According to hybrid DFT (HSE06), monoclinic Mn2FeI6 in C2/m, no. 12 has a calculated minimum direct energy gap of 3.01 eV and a calculated band gap in the presence of spin-orbit coupling of 2.85 eV.
At the DFT (r2SCAN) level, monoclinic TlCuPSe3 in P2_1/c, no. 14 shows an elastic modulus c44 of 19.9 GPa, an elastic modulus c55 of 14.9 GPa, an elastic modulus c66 of 21.2 GPa, an elastic modulus c15 of -4.1 GPa, an elastic modulus c25 of -5.2 GPa and an elastic modulus c35 of -6.3 GPa.
According to DFT (r2SCAN), tetragonal Zr3Pd2Cu in P4/mmm, no. 123 has a real part ε1 of the complex permittivity for 633 nm light of -10 and an imaginary part of the relative permittivity at 633 nm of 11.
According to DFT (r2SCAN), Na2ZnP2O7 in P42/mnm has an atomic volume of 13 Å3/atom. Experimentally, it has a volume of 12.65 Å³/atom (diffraction).